- guanajuatite (Bi₂Se₃), N_{Se}, site 4c at 0.22 0.25 0.3: r²SCAN+rVV10 with HSE06 band edges number of unpaired electrons in the +3 charge state 0.00, number of unpaired electrons in the +2 charge state 1, number of unpaired electrons in the +1 charge state 0.00, number of unpaired electrons in the -1 charge state 0.00
- Sb₂S₃ (R3̄m): HSE06+D3 calculated VBM–CBM gap 0.59 eV [observed: Sb2S3 (orthorhombic stibnite, Pnma): band gap = 1.7 eV (single crystal, optical absorption)]
- K₃NpO₄(O₂) (P2₁/c): DFT-r2SCAN V/N 17.0 Å3/atom
- Ca2Rh3Zn (R-3m), neutral Rh-on-Zn antisite, 24-atom cell, from the pure elements: BEEF-vdW (remark: doubtful: it includes the strain energy of another functional's geometry) defect formation energy 0.12 eV